Simulation summary

DFT (r2SCAN) run on Ga6 Ru1 Sr2 in P-3, Ga-site Sn (Sn(Ga)), 1 out of 18 finished: length of lattice vector a = 6.054 angstrom, c lattice constant = 5.864 angstrom, mean dopant-site bond length (CN = 3) = 2.778 angstrom, relative variation of the volume per atom = 2.016 %
DFT (PBE) run on Ce6 S17 Si4 in P-1 finished: length of lattice vector a = 8.994 angstrom, unit-cell edge length b = 10.092 angstrom, c lattice constant = 14.437 angstrom, interaxial angle alpha = 82.21 °, angle β between lattice vectors a and c = 86.43 °, unit-cell parameter γ = 89.31 °
DFT (r2SCAN) run on TiTaGaC in P-3m1, -3% biaxial strain in the (0001) plane finished: length of lattice vector a = 2.993 angstrom, c lattice constant = 13.75 angstrom, mass per unit volume = 9.666 g/cm^3, mean nearest-neighbour (NN) spacing = 2.286 angstrom, shortest Ta–neighbor distance in the first coordination shell = 2.152 angstrom, largest Ta–ligand distance in the first coordination shell = 2.152 angstrom
r2SCAN+rVV10 run on ZrS3 (zirconium trisulfide) in P2_1/m, Zr-site Co (Co(Zr)), 1 out of 8 finished: length of lattice vector a = 5.102 angstrom, unit-cell edge length b = 3.642 angstrom, c lattice constant = 9.037 angstrom, mean dopant-site bond length (CN = 8) = 2.652 angstrom, relative variation of the volume per atom = -0.453 %
DFT (PBEsol) run on YAu3 in Pmmn finished: length of lattice vector a = 4.969 angstrom, unit-cell edge length b = 6.065 angstrom, c lattice constant = 5.082 angstrom, mass per unit volume = 14.74 g/cm^3, mean nearest-neighbour (NN) spacing = 2.914 angstrom, shortest interatomic distance d_min = 2.900 angstrom
DFT (r2SCAN) run on W3Sn in Pm-3n finished: length of lattice vector a = 5.117 angstrom, mass per unit volume = 16.61 g/cm^3, mean nearest-neighbour (NN) spacing = 2.634 angstrom, avg. distance from Sn to its 12 NNs = 2.861 angstrom
vdW-DF2 run on Ce1 P12 Ru4 in Im-3 finished: length of lattice vector a = 8.334 angstrom; vs experiment: a = 8.038 Å (X-ray diffraction)
DFT (PBEsol) run on Al2 Ba1 Sn2 in I4/mmm finished: length of lattice vector a = 4.669 angstrom, c lattice constant = 12.35 angstrom, mass per unit volume = 5.287 g/cm^3, mean nearest-neighbour (NN) spacing = 2.960 angstrom, shortest interatomic distance d_min = 2.786 angstrom
DFT (r2SCAN) run on B2 K2 S7 in P-1 finished: length of lattice vector a = 6.848 angstrom, unit-cell edge length b = 8.212 angstrom, c lattice constant = 10.53 angstrom
DFT (r2SCAN) run on beta1-Cu3Al finished: length of lattice vector a = 5.783 angstrom, mass per unit volume = 7.473 g/cm^3, mean nearest-neighbour (NN) spacing = 2.504 angstrom, closest interatomic contact involving copper = 2.504 angstrom; vs experiment: a = 5.84 Å (β1, unstable phase, about 300 C)
hybrid DFT (HSE06) run on Pb3CdS2Se2 in R3m, -2.25% biaxial strain in the (11-20) plane finished: length of lattice vector a = 4.157 angstrom, c lattice constant = 40.25 angstrom, mass per unit volume = 7.725 g/cm^3, mean nearest-neighbour (NN) spacing = 2.843 angstrom, shortest Pb–neighbor distance in the first coordination shell = 2.893 angstrom, largest Pb–ligand distance in the first coordination shell = 3.045 angstrom
DFT (PBEsol) run on Co1 Fe1 in Cmme finished: length of lattice vector a = 2.775 angstrom, unit-cell edge length b = 3.960 angstrom, c lattice constant = 7.904 angstrom, mass per unit volume = 8.778 g/cm^3, mean nearest-neighbour (NN) spacing = 2.406 angstrom; vs experiment: Co1 Fe1 (phase not stated): density = 8031 kg/m³, or 8.031 g/cm³